compound & space group & system & theory & remark & result & observed \\
\hline
CdI2-type SiS2 & No. 164 & substitutional Fe on the Si site, 1 in 9 & optPBE-vdW & - & energy of substitution 0.54 eV & - \\
Sr4AuCu3 & Pmm2 & - & MS0 & - & density of states within about 0.2 eV of the Fermi energy 0.524 states/eV per atom & - \\
Pd2 Sb1 Y1 & No. 194 & (10-10)-oriented surface, 11.7 Å film & vdW-DF2 & doubtful: it includes the strain energy of another functional's geometry & surface formation energy 0.96 J/m^2 & - \\
Co3 Sc4 & No. 166 & - & DFT-r2SCAN & metallic, and in good metals electrons carry most of the heat & B/G 1.67; compressional wave velocity 5.35 km/s; sound velocity vT (shear mode) 3.08 km/s; average sound velocity 3.42 km/s; Debye temperature θD 395 K; minimum lattice contribution to the thermal conductivity 0.96 W/mK & - \\
Cu6 S1 Se2 & No. 12 & - & DFT-r2SCAN & - & imaginary part of the interband dielectric function at 3 eV 8.3; imaginary part of the interband dielectric function at 5 eV 7.5 & - \\
Al2 Au1 Pd8 & No. 12 & - & DFT-r2SCAN & metallic, and in good metals electrons carry most of the heat & B/G 3.44; compressional wave velocity 4.61 km/s; sound velocity vT (shear mode) 2.11 km/s; average sound velocity 2.38 km/s; Debye temperature θD 288 K; minimum lattice contribution to the thermal conductivity 0.81 W/mK & - \\
C2 Nb2 Zr1 & No. 166 & double counting: fixed, bands: pbesol, kelvin: 600 & PBEsol+DMFT at 600 K with a fixed double counting & - & magnetic-ion contribution to the states at the poorer edge of the DMFT gap (0 if there is no gap or a wide band sets it) 0.00 % & - \\
Mo3 S2 Se4 & No. 8 & +1.5% biaxial strain in the (001) plane & GFN1-xTB (tight binding) & - & calculated Eg (direct) 1.490 eV & - \\
Ge1 Hf1 O6 Sr2 & No. 87 & - & DFT-r2SCAN & - & formation energy -3.08 eV atom⁻¹ & - \\
NaLaIn2Cl6 & R3 & - & DFT-r2SCAN & doubtful & electron band mass 7.30 m_e & - \\
LaRhIrSnP & P4/nmm & - & DFT-r2SCAN & - & average interband ε₂ between 800 and 2500 nm 24 & - \\
M-type YTaO4 & - & - & DFT (LDA) & - & volume per atom 11.7 Å³ per atom & YTaO4 (P2/c): volume 12.25 Å³/atom (diffraction) \\